Calculated properties

CsCu3Se2 (space group C2) | DFT-HSE06 | calculated minimum direct band gap 3.08 eV | ρ_calc 3.89 g/cm3 | energy above the lowest-energy combination of other phases 72 meV/atom
C2HfSi (space group P-4m2, No. 115), +0.75% isotropic strain within the (001) plane | DFT-r2SCAN | a-axis length 3.324 angstrom | c 4.762 angstrom | ρ_calc 7.277 g/cm3 | ⟨dNN⟩ 2.002 angstrom | shortest Si–neighbor distance in the first coordination shell 1.956 angstrom | maximum distance from Si to its first-shell neighbors 1.956 angstrom
CN2Ti2V (space group I4/mmm, No. 139) | DFT-r2SCAN | volume per atom 9.3 Å3/atom
BeF4Mn (space group Cmcm, No. 63) | DFT-PBE | enthalpy of formation -2.76 eV per atom
AtBiGe (space group R-3m, No. 166) | rev-vdW-DF2 | ρ_calc 7.46 g/cm3 | energy above the lowest-energy combination of other phases 142 meV/atom | DOS at the Fermi level 0.16 per eV per atom
CuGa2Ir (space group P4/mmm, No. 123) | DFT-r2SCAN | enthalpy of formation -0.21 eV per atom
TaNi4 (space group I4/m) | DFT-PBE | ρ_calc 11.39 g/cm3 | energy above the lowest-energy combination of other phases 34 meV/atom | cohesive energy Ec 5.69 eV per atom | DOS at the Fermi level 1.34 per eV per atom
Ag5Au3Hg4P8 (space group P2/m) | r2SCAN+rVV10 | volume per atom 21.1 Å3/atom
Li5Si2Zn2 (space group P-3m1, No. 164) | r2SCAN+rVV10 | net magnetic moment μ 0.00 μB per atom
B1 sodium fluoride, under 6 GPa pressure | HSE06@PBE | calculated minimum direct band gap 9.120 eV [experiment: NaF (Fm-3m) at ambient pressure: band gap = 11.5 eV (approximate value)]
B2Fe2TaW (space group Pmn21, No. 31) | DFT-r2SCAN | net magnetic moment μ 0.00 μB per atom
Bi5Rb4Se10 (space group C2/m, No. 12) | r2SCAN+rVV10 | volume per atom 32.7 Å3/atom
B2GaTi3 (space group R3m, No. 160) | DFT-r2SCAN | volume per atom 12.9 Å3/atom
LaO4ScSr (space group Cmc21, No. 36) | DFT-r2SCAN | net magnetic moment μ 0.00 μB per atom
calcium-doped Cu2O with a dopant concentration of 10^15 cm⁻³, grown at 625 °C with anion share 1 and a hydrogen partial pressure of 10^0 bar | VASP (PBEsol) (remark: hydrogen from H2 or its compound with the anion, whichever gives it the lower chemical potential) | log10 hole carrier concentration (cm-3) 20.31
lithium calcium germanate (space group I-42m, No. 121) | PET-OMAD-S (machine-learned potential) | volume per atom 10.7 Å3/atom [experiment: volume = 10.89 Å³/atom (diffraction)]
Mo2CSi (space group P-6m2) | DFT-r2SCAN (remark: without LO-TO splitting) | highest phonon wavenumber at q = 0 (without LO–TO splitting) 595 cm⁻¹
cadmium thioaluminate (space group Fd-3m, No. 227), lattice parameters set to ZnAl2S4 values | HSE06@PBE | calculated minimum direct band gap 3.537 eV [experiment: unstrained CdAl2S4 (I-4): band gap = 3.82 eV (single crystal, 295 K, transmittance and reflectance)]
KVAs (space group P4/nmm) | DFT-r2SCAN | net magnetic moment μ 1.00 μB per atom
Cu2HfCl4F2 (space group Fmmm) | DFT-HSE06 | calculated minimum direct band gap 2.10 eV
AlRbSiTe4 (space group I222, No. 23) | DFT-r2SCAN | clamped-ion permittivity ε∞ computed with the r2SCAN functional 5.43
AsRbSn (space group P63mc, No. 186) | G0W0 from r2SCAN (with r2SCAN's spin-orbit coupling added) | calculated direct bandgap Eg,dir (G0W0 with SOC) 1.12 eV | calculated ΔEg (direct minus fundamental, SOC-corrected G0W0) 0.00 eV
L12 GeNi3 | DFT-PBEsol | softest optical mode frequency at q = 0 (negative if unstable) 171.5 cm⁻¹
AlAs2Ga2Sb (space group I-4m2, No. 119) | DFT-PBE (remark: without LO-TO splitting) | highest phonon wavenumber at q = 0 (without LO–TO splitting) 345 cm⁻¹
boron phosphate (space group P-43n, No. 218) | r2SCAN+rVV10 | enthalpy of formation -2.49 eV per atom
TiMoAlC (space group P63mc) | MACE-MPA-0 (machine-learned potential) | volume per atom 13.4 Å3/atom
IrSiTi (space group Pnma, No. 62) | DFT-r2SCAN | logarithmically averaged phonon energy ħω_log 17.7 meV | London magnetic penetration depth of the defect-free crystal from r2SCAN 107 nm | r2SCAN superconducting coherence length in the clean limit 17 nm | spread of SC gap Δ(k) over the FS, r2SCAN 25 % | λep⟨(ħω)²⟩ with the r²SCAN functional 434 meV²
NaSeH (space group R3m) | DFT-HSE06 | calculated minimum direct band gap 3.62 eV
Ni3ZnGaGe (space group P-6m2) | DFT-r2SCAN | ρ_calc 7.70 g/cm3 | energy above the lowest-energy combination of other phases 23 meV/atom | DOS at the Fermi level 0.46 per eV per atom
As2O6Pb (space group P-31m, No. 162), lattice parameters set to PbSb2O6 values | HSE03 | calculated minimum direct band gap 2.145 eV
hexagonal vanadium diboride | DFT-r2SCAN | elastic stiffness coefficient c13 123.1 GPa | elastic stiffness coefficient c33 515.0 GPa | elastic stiffness coefficient c44 235.9 GPa | direction-averaged ωp 6.152 eV | in-plane Drude plasma frequency 5.795 eV | ωp ∥ c 6.809 eV
Na3O3Sb (space group I-43m, No. 217) | DFT-r2SCAN | enthalpy of formation -1.70 eV per atom